Br5CdClRbY [P1, No. 1], uniaxial strain ∥ [001]: +1%
functional: PBEsol
calculated Eg (direct): 3.363 eV

BaIn2O4 [P21/m], +0.8% biaxial strain in the (100) plane
functional: HSE06
calculated Eg (direct): 3.716 eV
measured: unstrained BaIn2O4 (monoclinic, P21/c): band gap 2.8 eV (powder, diffuse reflectance)

Ag4S5Se3Si2Zn2 [P1, No. 1], uniaxial strain ∥ [100]: +4.5%
functional: evGW@r²SCAN
calculated Eg (direct): 2.693 eV

La2NbAsO8 [I-4m2], +1% biaxial strain in the (100) plane
functional: evGW@r²SCAN
calculated Eg (direct): 7.831 eV